Simulation summary

| Crystal | Space group | System | Theory | Remark | Result | lab value |
|---|---|---|---|---|---|---|
| LiVF6 | #148 | - | r2SCAN+U | - | ρ_calc 2.97 g/cm³; decomposition energy ΔE_d (compound minus competing phases) -61 meV/atom | - |
| Ti2Cd7B2 | #187 | - | r2SCAN meta-GGA | - | modulus of elasticity in shear 29 GPa; modulus of elasticity in tension 75 GPa | - |
| Fe2Si2O5(OH)4 | #1 | - | r2SCAN+U+rVV10 | - | maximum on-site magnetic moment 4.03 μ_B; saturation magnetisation μ_0M_s 0.00 T; energy change from FM to the most stable non-FM ordering -5 meV per magnetic atom | - |
| ThZr2Ir3Sb3 | #44 | - | r2SCAN+D4 | - | volume per atom 22.4 Å³ per atom | - |
| Ca2SnS3 | #14 | - | HSE06 hybrid DFT | - | magnetic moment 0.00 μ_B/atom | - |
| TeSO5 | P21 | - | r2SCAN+rVV10 | - | ρ_calc 4.15 g/cm³; cohesive energy 4.07 eV atom⁻¹ | - |
| tetragonal diplatinum silicide | - | pressure: 5 GPa | DFT (PBEsol) | - | c13 217.2 GPa; c33 284.5 GPa; c44 70.21 GPa; Voigt-Reuss-Hill Poisson ratio ν_VRH 0.370; longitudinal acoustic velocity (polycrystalline average) 4.778 km/s; transverse sound velocity v_t of the polycrystalline aggregate 2.173 km/s | - |
| TaWReRu | F-43m | - | r2SCAN meta-GGA | - | volume per atom 15.5 Å³ per atom | - |
| KGeSiH | P3m1 | - | r2SCAN meta-GGA | - | calculated Kane energy E_P of the lowest direct interband transition 9.01 eV; calculated energy of the absorption threshold above the fundamental gap 0.14 eV | - |
| Cs3Sn2Br9 | P3m1 | - | DD-r2SCANH with spin-orbit coupling | - | calculated band gap 1.72 eV | - |
| AsIO4 | #15 | - | r2SCAN+D4 | - | principal component of the electric field gradient at the iodine nucleus -211.59 10²¹ V/m²; field-gradient asymmetry (V_xx − V_yy)/V_zz at the I nucleus 0.02; highest ¹²⁷I nuclear quadrupole resonance (NQR) frequency 1055.9 MHz | - |
| Nb2Sb2S4F | #166 | - | vdW-DF-cx | - | volume per atom 19.7 Å³ per atom | - |
| SnGeSb4Te8 | Cm | sheet, 1 layer | PBE+D3 | - | cleaving energy 0.45 J/m² | - |
| magnesium peroxide | #205 | - | r2SCAN+rVV10 | - | volume per atom 9.3 Å³ per atom | - |
| β-silicon carbide (110) | - | 6.2 Å slab, dangling bonds saturated with H | HSE06@PBE | - | calculated band gap 3.45 eV | bulk SiC (cubic 3C zincblende, F-43m): band gap 2.4 eV |
| HfZr2MoC4 | #8 | - | r2SCAN meta-GGA | - | N(E) within ~0.4 eV of E_F 0.282 states/eV per atom | - |
| Re4Os5Pd | Amm2 | no spin | r2SCAN meta-GGA | - | modulus of elasticity in shear 235 GPa; modulus of elasticity in tension 589 GPa | - |
| zinc-blende InSb | F-43m | - | DFT-LDA | - | volume per atom 33.2 Å³ per atom | volume 33.98 Å³/atom (diffraction) |
| LaIr3Ga2 (11-21) | #191 | - | r2SCAN meta-GGA | - | surface energy per unit area 1.64 J/m² | - |
| Na4LiH5 | #139 | - | HSE06+D3(BJ) | - | calculated band gap 4.68 eV | - |
| Hf2ZrO6 | #136 | - | DFT (PBE) | - | ΔH_f -3.41 eV atom⁻¹ | - |
| LiPdH | #187 | - | linear response in r2SCAN | - | λ_ep (r2SCAN) 0.44 | - |
| WMo2Ru | #225 | - | DFT (PBEsol) | - | wavenumber of the lowest-lying optical phonon at the Brillouin zone centre (negative if imaginary) -56.47 1/cm | - |
| Rb2TlAuS2 | #9 | - | r2SCAN+rVV10 | - | magnetic moment 0.00 μ_B/atom | - |
| surface of HO–Si–NH–Si(O)–OCH3 dimers subjected to a strain of −2% | - | - | VASP (PBE, initial state) | - | shift of the oxygen 1s core level -0.43 eV; right-atom Si 2p core level shift 0.94 eV | - |
| rock-salt yttrium monoselenide | - | +1% biaxial strain parallel to (001) | DFT (PBE) | - | N(E) within ~0.2 eV of E_F 0.525 states/eV per atom; ⟨v_F⟩ 7.955 10⁵ m/s; energy relative to the unstrained structure 2.938 meV/atom; half-trace of the in-plane stress tensor (compression negative) 1.977 GPa | - |
| LuPt2Si2 | I4/mmm | - | r2SCAN meta-GGA | - | spectral width of the hyperbolic region 0.00 eV; C* (CIE L*C*h) 4; perceptual lightness L* 76; a* (redness/greenness) 1; color coordinate b* 4; lowest principal plasma energy 4.80 eV | - |
| Pt2CrO6 | Pmn21 | - | r2SCAN+U | - | modulus of elasticity in shear 80 GPa; modulus of elasticity in tension 208 GPa | - |
| Al3P2As | #119 | - | DFT (PBEsol) | doubtful | electron effective mass 0.32 m₀ | - |
| Mn(BF4)F2 | #4 | - | r2SCAN+U+rVV10 | - | volume per atom 11.8 Å³ per atom | - |
| BaPd2Al2 | #139 | wavelength: 633, thickness: 10 | PBEsol, from the optical spectrum | - | free-carrier plasma frequency ω_p 5.13 eV | - |
| Na2HgO2 | #139 | -3% biaxial strain parallel to (001) | PET-OMat-S (machine-learned potential) | - | volume per atom 15.3 Å³ per atom | unstrained Na2HgO2 (I4/mmm): volume 15.58 Å³/atom (diffraction) |